Computed values

F6SrTi [R-3m] | r2SCAN+U | density 4.00 g/cm³ | energy above competing phases -71 meV/atom
CdO12V4Zn [P-1] | HSE | calculated band gap 3.7 eV
CaH4O2Y2 [C2/m] | r²SCAN | energy of formation -1.9 eV per atom
orthorhombic MgN2Si [Pna21] | GGA-PBEsol | static permittivity 9 [lab value: static permittivity = 9.5 (powder)]
ordered Ga0.5Al0.5Se [R3m] | optB88-vdW | calculated band gap 1.2 eV
GaGeHPb [P3m1] | r²SCAN | density of states within about 0.2 eV of the Fermi level 0.160 states/eV per atom | mean Fermi velocity 5.753 10⁵ m/s
delafossite CuInO2 [R-3m], +1.6% biaxial strain in the (11-20) plane, other dimensions held | PBEsol+D3 (remark: doubtful: the gap is so narrow that the bands may be crossed or inverted) | calculated smallest direct gap 0.451 eV
Se2Zr [P21/c] | rVV10 | calculated smallest direct gap 0.745 eV [lab value: Se2Zr (P-3m1): smallest direct gap = 1.61 eV]
Rb2CuInBr6 [P21] | HSEsol | net moment 0.0 μB per atom
CuLiMn2P2 [P-4m2] | r²SCAN | energy of formation -0.6 eV per atom
Rb2BaNi2O5 [Cmcm] | r2SCAN+U | largest atomic moment 1.74 μB | magnetisation 0.00 T | lead of parallel spins over the best other order -218.1 meV per magnetic atom
PbSnS3 [Pnma], temperature: 300 | self-consistent phonons (a learned potential corrected by r2SCAN+rVV10, on DFT's structure as the potential relaxed it when warm) | lowest static frequency in the superlattice at 300 K by SCPH in a potential corrected to r2SCAN 20 cm⁻¹ | static frequency of the softest mode that doubles the cell at 300 K by SCPH in a potential corrected to r2SCAN 20 cm⁻¹ | static frequency of the lowest optical mode at Γ at 300 K by SCPH in a potential corrected to r2SCAN 31 cm⁻¹ | anharmonicity σ at 300 K by SCPH in a potential corrected to r2SCAN+rVV10 0.26 | volume at 300 K by SCPH in a potential corrected to r2SCAN 23.72 Å³ per atom | vibrational free energy at 300 K by SCPH in a potential corrected to r2SCAN -25.0 meV per atom
AuEuP [P63/mmc] | r2SCAN+U, with Eu²⁺ and U = 5 eV | position of the lowest empty 4f level by r2SCAN+U 8.6 eV | position of the highest filled 4f level by r2SCAN+U -1.7 eV
zinc-blende AlAs [F-43m], -2.25% (001) biaxial strain | PBE+D3(BJ) | energy relative to the unstrained cell 8.268 meV/atom | mean in-plane stress, positive in tension -2.631 GPa
MgPo [F-43m] | r²SCAN | net moment 0.0 μB per atom
WI4Br2 [C2/m] | HSE06 with spin-orbit coupling | band gap by HSE06 with spin-orbit coupling 0.06 eV | inversion energy by HSE06 (negative if inverted) 0.06 eV | topological band gap by HSE06 0.00 eV
MgTe2Y2 [P4/nmm] | GGA-PBEsol | net moment 0.0 μB per atom
LaCo2As2 [I4/mmm], double counting: fixed, kelvin: 600 | PBEsol+DMFT at 600 K with a fixed double counting, paramagnetic | paramagnet's gap by DMFT 0.0 eV | mass enhancement by DMFT 1.9 | electronic heat capacity coefficient γ by DMFT, per formula unit 43.5 mJ/(mol K²) | paramagnet's largest lasting local moment along one axis by DMFT 0.5 μB | largest instantaneous local moment along one axis by DMFT 1.44 μB
AsI3 [R-3] | r²SCAN | hole mass (harmonic mean over directions) 1.320 m_e
Hf2NSn MAX phase [P63/mmc] | r²SCAN | energy of formation -1.1 eV per atom
Al5TaTiW [P4/mmm] | r²SCAN | density 7.216 g/cm³ | mean distance to the nearest neighbour 2.767 Å | lattice constant a 3.914 Å | lattice constant c 8.227 Å | mean distance from the W site to its 12 nearest neighbours 2.813 Å
C4MoRuW2 [Pmm2] | SevenNet-0 (machine-learned potential) | shear modulus (Hill average) 82.08 GPa | Young's modulus (Hill average) 223.0 GPa | Poisson's ratio (Hill average) 0.358 | longitudinal speed of sound in a polycrystal 5.534 km/s | transverse speed of sound in a polycrystal 2.599 km/s | elastic Debye temperature 398.2 K
Li3O4V [Pmn21] | GGA-PBEsol | change of the gap with temperature near 300 K at a fixed lattice -1.055 meV/K | electronic permittivity in PBEsol 3.2 | static permittivity in PBEsol 6.6 | mean energy of the polar phonons in PBEsol 87 meV [lab value: static permittivity = 6.65 (powder, microwave dielectric measurement)]
Sb2SrZn2 [P-3m1], lattice parameters set to CaZn2Sb2 values | r²SCAN | mean distance to the nearest neighbour 2.783 Å | mean distance from the Sr site to its 6 nearest neighbours 3.256 Å
1T-LiTiS2 [P-3m1] | r²SCAN | density 3.06 g/cm³ | energy above competing phases -32 meV/atom | cohesive energy 4.68 eV/atom | states at Fermi level 0.31 per eV per atom
Cd5F5LiO3 [R3m], -1% (0001) biaxial strain | SevenNet-l3i5+D3(BJ) (machine-learned potential) | energy relative to the unstrained cell 1.014 meV/atom | mean in-plane stress, positive in tension -1.064 GPa
HfN2Sc [P63/mmc] | r²SCAN | width of the clear window above the lowest plasmon 0.00 eV | width of the hyperbolic range of photon energy 0.00 eV | chroma C* 12 | lightness L* 65 | redness a* -10 | yellowness b* 6
Li3CoF5 [P3] | r2SCAN+U (remark: the magnetic order is undecided) | net moment 0.1 μB per atom
Ba3Fe2RuO9 [R-3m] | r²SCAN | net moment 0.1 μB per atom
Al2GaN3 [I4/mmm] | LDA | calculated band gap 2.5 eV [lab value: Al2GaN3 (alloy, P63mc): band gap = 4.87 eV (film, optical transmittance and reflectance)]
In3N2As [Imm2], (100) surface, 5.6 Å film | GGA-PBEsol | surface energy 0.9 J/m²
2H-MoSe2 | HSE | calculated least direct gap 1.72 eV [lab value: smallest direct gap = 1.54 eV (spectroscopic ellipsometry)]